Computed values

compound	symmetry	case	observed	theory	remark	result
Li2Si5O11	Aem2	-	-	r2SCAN, of the electrons alone, at long wavelengths	-	birefringence 0.011; refractive index 1.535
rhodium monotelluride	P63/mmc	-	-	RPBE	doubtful	mean Fermi velocity 4.462 10⁵ m/s
CuYbP	P63/mmc	-	-	r²SCAN	-	magnetic moment 0.00 μB/atom
PtCu3	Pm-3m	-	-	PBEsol	-	lowest optical phonon at the zone centre (negative if imaginary) 142.6 cm⁻¹
CdTi	P4/nmm	(001) in-plane biaxial strain of +1%	unstrained CdTi (P4/nmm): volume 18.88 Å³/atom (diffraction)	PET-MAD-S 1.6 (machine-learned potential)	-	volume 19.0 Å³/atom
Zr2Te2IBr	Pmn21	-	-	r2SCAN+rVV10	-	volume 30.9 Å³/atom
LiAgF4	C2/m	-	-	G0W0 with spin-orbit coupling	-	calculated band gap 4.30 eV
Ca2NI	P63/mmc	-	-	r²SCAN	-	volume 22.8 Å³/atom
10^15.1 cm⁻³ Li-doped Cu2O from growth at 630 °C and anion share 1	-	-	-	HSE06 defect energies in mass-action equilibrium	-	log10 of the solubility per cm³ 21.30
NeFeF3	Pm-3m	-	-	r2SCAN+U fit to orders	-	magnon bandwidth by the fit to orders 65 meV; Curie-Weiss temperature by the fit to orders -686 K; magnon speed by the fit to orders 21.7 km/s; mean-field Néel temperature by the fit to orders 629 K
ordered Cs0.5Rb0.5Cl	P4/mmm	-	-	r2SCAN+rVV10	-	formation energy -2.31 eV/atom
PtCeGe	I41md	-	-	r²SCAN	-	density 10.13 g/cm³; energy above competing phases 25 meV/atom; cohesive energy 5.65 eV/atom; states at Fermi level 0.93 per eV per atom
Fe2O6S	R3m	-	-	r2SCAN+U	-	formation energy -1.55 eV/atom
NaNCO	R3m	-	-	PBEsol	-	elastic constant C11 35.15 GPa; elastic constant C12 13.12 GPa; elastic constant C13 20.41 GPa; elastic constant C33 90.89 GPa; elastic constant C44 0.51 GPa
cobalt fluorosilicate	C2/m	-	-	PBE0	-	band gap by PBE0 6.06 eV
lead metagermanate	P4mm	-	-	HSE06	-	formation energy -1.35 eV/atom
zinc germanate	I-42d	start: r²SCAN	Zn2GeO4 (R-3): band gap 4.68 eV	GW (G0W0@r2SCAN)	-	calculated band gap 4.48 eV
Na3Ti2Si2O12P	Cc	-	-	GW (G0W0@r2SCAN)	-	calculated band gap 5.73 eV
CsBr2F	P4/mmm	(001) in-plane biaxial strain of +2%	-	PBEsol	without LO-TO splitting	highest zone-center phonon 274 cm-1
IrBa2H5	P4/nmm	gap: HSE06, wavelength: 589, thickness: 500	-	r2SCAN with independent particles and HSE06's gap, where absorption reaches 1 per μm	-	photon energy at which absorption reaches 1 per μm 0.79 eV
lithium orthothiophosphate	Cm	-	-	DD-RSH-CAM	-	calculated excess of the least direct gap over the band gap by DD-RSH-CAM 0.17 eV
GaBr3Cl6	R32	-	-	r²SCAN	-	field gradient Vzz at Cl -21.21 10²¹ V/m²; asymmetry η of the gradient at Cl 0.92; quadrupole resonance frequency of ³⁵Cl 23.70 MHz; quadrupole coupling of ³⁵Cl 41.91 MHz
Ga2NP	P3m1	-	-	revTPSS	doubtful: it includes the strain energy of another functional's geometry	formation energy -0.17 eV/atom
Au2NaRbTe2	Pmma	-	-	r2SCAN+rVV10	-	volume 31.4 Å³/atom
hcp Sr	P63/mmc	-	Sr (Fm-3m): resistivity 13 μΩ cm; Sr (fcc, Fm-3m): resistivity 13.5 μΩ cm (300 K)	r²SCAN	-	lowest optical phonon at the zone centre (negative if imaginary) 40.74 cm⁻¹; resistivity from phonons at 300 K (in the basal plane) 12.35 μΩ cm; resistivity from phonons at 300 K (along c) 10.31 μΩ cm; electron-phonon coupling constant λ 0.081; electrons' mean free path at 300 K 28.05 nm
Mg4MnO5	I4/m	-	-	r²SCAN	-	largest atomic moment 4.12 μB; magnetisation 0.00 T; lead of parallel spins over the best other order -36 meV per magnetic atom
lanthanum yttrium oxide	P-3m1	(10-10)-plane biaxial strain: +1%, cell clamped out of plane	-	r²SCAN	-	lowest optical phonon at the zone centre (negative if imaginary) 66.25 cm⁻¹
SnSSe	P63mc	2D sheet, N = 2 layers	-	rev-vdW-DF2	-	cleavage energy 0.30 J/m2
Mn2ThBa2As4	R-3m	-	-	r²SCAN	-	electron effective mass 0.64 m_e
Ti8C5	R-3m	uniaxially strained by -0.75% along [0001]	-	PET-OMAD-S (machine-learned potential)	-	energy relative to the unstrained cell 0.570 meV/atom; uniaxial stress, positive in tension -1.609 GPa
zinc(II) selenide	Cmc21	-	ZnSe (F-43m): bulk modulus 62.4 GPa	PBEsol	-	bulk modulus 65 GPa
Pt4SiH2	P4/mmm	-	-	r²SCAN	-	formation energy -0.32 eV/atom